We ran r2SCAN on Ba2Ac3As4 (C2/m, #12) and found that its V/N is 38.7 A^3/atom.

When ordered Si0.5Sn0.5 (P63mc, #186) is calculated with r2SCAN, the V/N is 27.2 A^3/atom.

We ran PBEsol+D3(BJ) on ordered Ge0.5Sn0.5C (P-4m2, #115) and found that its V/N is 13.6 A^3/atom.

We ran r2SCAN on TiNbCo4Al2 (R-3m, #166) and found that its V/N is 12.7 A^3/atom.

When InCu2Sb (P-6m2, #187) is calculated with r2SCAN, the V/N is 18.7 A^3/atom.

When rock-salt HfC (Fm-3m) is calculated with PBE, the V/N is 12.6 A^3/atom.

We ran r2SCAN+U on CrSiO3 (Pnma) and found that its V/N is 11.0 A^3/atom.

We ran r2SCAN on ZrMo5Tc6 (P4/mmm, #123) and found that its V/N is 15.4 A^3/atom.

We ran LDA on BaCaPt (Pnma, #62) and found that its V/N is 28.0 A^3/atom.

When TlPbCl3 (Cmcm) is calculated with r2SCAN+rVV10, the V/N is 29.9 A^3/atom.

In experiments on CaC2 (P-1), the volume is 16.32 Å³/atom (diffraction). When calcium carbide-I (I4/mmm, #139) is calculated with PBEsol, the V/N is 15.4 A^3/atom.

In the lab, unstrained GaP (F-43m) shows a volume of 20.24 Å³/atom (diffraction). When GaP (gallium phosphide) (biaxially strained by -0.8% in the (001) plane) is calculated with r2SCAN, the V/N is 20.1 A^3/atom.

We ran LDA on NiPt3Al4 (Im-3m) and found that its V/N is 13.5 A^3/atom.

When CdNi2O4 (I41/amd, #141) is calculated with r2SCAN, the V/N is 10.9 A^3/atom.

We ran r2SCAN+rVV10 on K7Si3C32F21 (P1, #1) and found that its V/N is 13.2 A^3/atom.

When unstrained NaSbF6 (Fm-3m) is measured, the volume is 17.13 Å³/atom (diffraction). When NaSbF6 (Fm-3m) (-1.5% uniaxial strain along [111]) is calculated with TPSS, the V/N is 18.8 A^3/atom.